DFT results

r²SCAN+U run on orthorhombic bismuth chromite finished: cell volume per atom = 12 Å3/atom; vs experimental value: BiCrO3 (C2/c): volume 11.77 Å³/atom (80 K, diffraction)
PET-OMAD-S (machine-learned potential) run on tetragonal CdCuMgSe4Zn (I-4, no. 82), at 6 GPa finished: cell volume per atom = 22 Å3/atom
r²SCAN+rVV10 run on orthorhombic Ni2PbSc2 (Immm, no. 71) finished: cell volume per atom = 17 Å3/atom
MACE-MPA-0 (machine-learned potential) run on SiSn (Imm2), -1.5% uniaxial strain along [001] finished: cell volume per atom = 29 Å3/atom
r2SCAN meta-GGA run on magnesite (magnesium carbonate) (R-3c, no. 167) finished: cell volume per atom = 9 Å3/atom; vs experimental value: volume 9.32 Å³/atom (diffraction)
r²SCANh run on Li2HfN2 (P-3m1) finished: cell volume per atom = 10 Å3/atom
r2SCAN meta-GGA run on rhombohedral AlO6ScZn3 (R3m, no. 160) finished: cell volume per atom = 11 Å3/atom
SCAN run on AgInS2 (R-3m), at 16 GPa finished: cell volume per atom = 17 Å3/atom; vs experimental value: AgInS2 (R-3m) at ambient pressure: volume 19.76 Å³/atom (diffraction)